Simulation summary

germanium diselenide in P4_12_12, #92 was studied in HSE06 (remark: without LO-TO splitting), where its ω_max(Γ) equals 318 cm-1.

calcium pyrovanadate in C2/m, #12 was studied in HSE06, where its calculated smallest valence-to-conduction band separation at the same k-point equals 4.93 eV and its calculated Eg^SOC equals 4.78 eV. In experiments on Ca2V2O7 (P-1), the band gap is 2.67 eV (powder, UV-visible absorption edge).

LuZnPTe in R-3m, #166 was studied in r2SCAN+D3(BJ), where its ρ equals 6.875 g/cm3, its mean nearest-neighbour distance equals 2.663 Å, its cell parameter a equals 4.052 Å, its c equals 40.65 Å and its average distance from the Lu site to its 6 nearest neighbors equals 2.911 Å.

Ca2CoIr3 in R-3m was studied in r2SCAN+SOC, where its magnetic anisotropy constant K equals -5.88 MJ/m³, its magneto-crystalline anisotropy energy E_MCA equals -3.8 meV per magnetic atom and its spin magnetization equals 0.20 T.